At the rVV10 level, Ta2CrTe6 in C2/m shows an a-axis length of 17.29 Å, a lattice constant b of 3.748 Å, a c-axis lattice parameter of 8.246 Å, a crystallographic density Dx of 7.743 g/cc, an average distance from each atom to its closest neighbor of 2.767 Å and a conventional unit-cell parameter β of 108.8 degrees.
According to r²SCAN, RhZn2Al6 in P-62m has an a-axis length of 7.108 Å, a c-axis lattice parameter of 3.140 Å, a crystallographic density Dx of 4.781 g/cc, an average distance from each atom to its closest neighbor of 2.578 Å and a closest atom–atom distance of 2.543 Å.
According to HSE06+D3, HfSe₃ in P2₁/m (uniaxial strain ∥ [100]: +2%) has an a-axis length of 5.474 Å, a lattice constant b of 3.701 Å, a c-axis lattice parameter of 9.580 Å, a crystallographic density Dx of 7.165 g/cc, an average distance from each atom to its closest neighbor of 2.517 Å and a minimum first-shell distance around Se of 2.344 Å. Experimentally, HfSe3 (P21/m) has a = 5.379 Å (295 K, powder X-ray diffraction, on the paper's own axes).
According to r²SCAN-L, ThS in Fm-3m has an a-axis length of 5.728 Å. Experiment gives it a = 5.67 Å (NaCl type).
According to r²SCAN, NiCu₁₀Al₃ in P3m1 (under 4 GPa pressure) has an a-axis length of 2.600 Å, a c-axis lattice parameter of 28.24 Å, a crystallographic density Dx of 7.783 g/cc, an average distance from each atom to its closest neighbor of 2.507 Å, a minimum first-shell distance around Cu of 2.471 Å and a maximum first-shell bond length around copper of 2.600 Å.
According to r²SCAN, Cs4Mg2Cd2Sb3As in Fmm2 has an a-axis length of 9.715 Å, a lattice constant b of 9.760 Å, a c-axis lattice parameter of 18.00 Å, a crystallographic density Dx of 4.845 g/cc, an average distance from each atom to its closest neighbor of 3.157 Å and a minimum first-shell distance around Sb of 2.937 Å.
According to r²SCAN, the Ga_Hg defect (9-fold site) in Ca₅Hg₃ in Fmmm (on 1 of 12 sublattice sites) has an a-axis length of 11.37 Å, a lattice constant b of 11.52 Å, a c-axis lattice parameter of 14.96 Å, a doped-site bond distance d_avg, averaged over the 9 nearest neighbours of 3.150 Å and a relative change in mean atomic volume of -0.454 %.
According to r²SCAN+rVV10, SnPtS3Te in P3m1 (-0.8% uniaxial strain along [11-20]) has an a-axis length of 3.689 Å, a c-axis lattice parameter of 11.74 Å, a crystallographic density Dx of 6.488 g/cc, an average distance from each atom to its closest neighbor of 2.549 Å, a minimum first-shell distance around Pt of 2.418 Å and a maximum first-shell bond length around platinum of 2.430 Å.